| Compound | Symmetry | Case | expt. | Method | Remark | Result |
|---|---|---|---|---|---|---|
| FrAu<sub>2</sub>CuSe<sub>2</sub> | #12 | - | - | r2SCAN meta-GGA | - | V/N 32.4 Å³ per atom |
| Zr5Zn | Cmmm | - | - | r2SCAN meta-GGA | - | EFG tensor eigenvalue V<sub>zz</sub> for Zn 2.20 ×10²¹ V/m²; asymmetry parameter of the electric field gradient at Zn 0.30; absolute value of the nuclear quadrupole coupling constant of zinc 6.48 MHz; Zn NQR frequency ν<sub>NQR</sub> (highest line) 1.91 MHz |
| Y<sub>2</sub>Ni<sub>3</sub>Ir | #166 | - | - | r2SCAN meta-GGA | - | 11 component of the elastic stiffness tensor in Voigt notation 220 GPa; 12 component of the elastic stiffness tensor in Voigt notation 121 GPa; 13 component of the elastic stiffness tensor in Voigt notation 107 GPa; 33 component of the elastic stiffness tensor in Voigt notation 233 GPa; 44 component of the elastic stiffness tensor in Voigt notation 54.1 GPa; 14 component of the elastic stiffness tensor in Voigt notation 11.3 GPa |
| RbZn5 | P6/mmm | - | - | PET-MAD-S 1.6 (machine-learned potential) | - | lowest ω<sub>opt</sub>(Γ) (< 0 if imaginary) 59.07 1/cm |
| Zr<sub>8</sub>Si | #139 | (100) surface plane, Zr termination above 2 Zr | - | r2SCAN meta-GGA | - | work function Φ 3.48 eV |
| rutile SnO2 | P42/mnm | - | volume = 11.92 Å³/atom (diffraction) | r2SCAN+rVV10 | - | V/N 12.0 Å³ per atom |
| CaPdGa<sub>6</sub> | #123 | - | - | r2SCAN meta-GGA | - | lightness in the CIE L*a*b* color space 82; CIELAB a* 1; b* -2; metric chroma C*<sub>ab</sub> 2 |
| Cu2AuInS4 | I-42m | - | - | r2SCAN meta-GGA | - | V/N 20.4 Å³ per atom |
| Cu2CdSiTe2Se2 | Fmm2 | - | - | HSE06+SOC | - | undoped Seebeck coefficient at 600 K -466 uV/K; undoped Seebeck coefficient at 900 K -326 uV/K |
| PdNiIn2 | Fm-3m | (110) surface, 6.8 Å film | - | DFT-LDA | - | DOS within ~0.2 eV of E<sub>F</sub> 0.619 states/eV per atom |
| Sr<sub>3</sub>LaH<sub>9</sub> | #51 | - | - | r2SCAN meta-GGA | - | net magnetic moment μ 0.00 Bohr magnetons per atom |
| Li<sub>8</sub>TaNb<sub>7</sub>O<sub>24</sub> | #146 | - | - | r2SCAN meta-GGA | - | electronic part of the relative permittivity (ε<sub>el</sub>) 4.88; ionic dielectric constant ε<sub>ion</sub> 30.2; index of refraction (n) 2.21; birefringence δ 0.047; reflectance in the transparent region below the gap 0.142; electronic dipole polarizability 56.9 Å³ per formula unit |
| CdO | #156 | - | - | r2SCAN meta-GGA | - | average on-site IFC (Cd) 144 N/m; average on-site IFC (O) 151 N/m |
| CuInW<sub>2</sub>O<sub>8</sub> | #15 | point defect Cu<sub>In</sub> | - | r2SCAN with HSE06 band edges | further charges may be stable | (−/2−) double acceptor level above the valence band 0.51 eV; (−/2−) double acceptor level below the conduction band 1.17 eV |
| Cu<sub>2</sub>HgSiTe<sub>2</sub>S<sub>2</sub> | #5 | - | - | HSE06 hybrid DFT | - | net magnetic moment μ 0.00 Bohr magnetons per atom |
| La<sub>6</sub>N<sub>3</sub>SeS<sub>2</sub> | #12 | - | - | r2SCAN meta-GGA | - | bare Drude plasma energy 3.43 eV; smallest eigenvalue of the unscreened plasma frequency tensor 3.06 eV; ħω of the lowest plasmon 1.84 eV; width of the transparency window above the plasmon 0.00 eV; α<sub>s</sub> (opaque sample) 60 %; light transmittance τ<sub>v</sub> of a 10 nm layer 88 % |
| CsAg<sub>3</sub>S<sub>2</sub> | #12 | - | - | r2SCAN+SOC | The undoped crystal's own electrons and holes change the coefficient by 10 μV/K or more up to 10¹⁸ per cm³ at 600 K and up to 10¹⁹ at 900 K, and the second set's often at heavier doping and lower temperature too. Those values, of which some even have their sign reversed, hang on the gap, and on giving electrons and holes the same relaxation time. r2SCAN usually makes a gap too narrow. HSE06 gives these bands a gap of 1.31 eV | undoped Seebeck coefficient at 600 K -321 uV/K; undoped Seebeck coefficient at 900 K -219 uV/K |
| VRuAs | #216 | point defect v<sub>V</sub>, Δμ at the growth limit of lowest defect ΔH<sub>f</sub> | - | r2SCAN with HSE06 band edges | - | defect formation energy at the valence band maximum (q = +3) 1.10 eV; defect formation energy at the valence band maximum (q = +2) 0.84 eV; defect formation energy at the valence band maximum (q = +1) 0.61 eV; defect formation energy at the valence band maximum (q = -1) 2.35 eV |
| NiSn2 | Pnma | (010) surface, 4.0 Å film | - | TM | doubtful | DOS within ~0.2 eV of E<sub>F</sub> 0.764 states/eV per atom |
| YNbO<sub>4</sub> | #216 | - | - | vdW-DF3-opt1 | - | bulk modulus K 66 GPa |
| cubic perovskite CsEuCl<sub>3</sub> | - | - | - | r2SCAN+rVV10 | - | net magnetic moment μ 1.40 Bohr magnetons per atom |
| BaGaAlO4 | C2 | - | - | r2SCAN meta-GGA | - | shear modulus μ 38.8 GPa; Young's modulus E 99.8 GPa; lateral contraction ratio ν 0.29; mass per unit volume 4.60 g/cc; bulk modulus 77.5 GPa; Ranganathan–Ostoja-Starzewski anisotropy index 0.44 |
| KTl<sub>2</sub>WF<sub>6</sub> | #14 | - | - | r2SCAN+U | - | saturation magnetic polarisation J<sub>s</sub> 0.19 T |
| La3Ta2N5Se2 | I4/mmm | - | - | r2SCAN meta-GGA | - | theoretical E<sub>g</sub> (direct) 0.48 eV; theoretical SOC-corrected band gap 0.33 eV |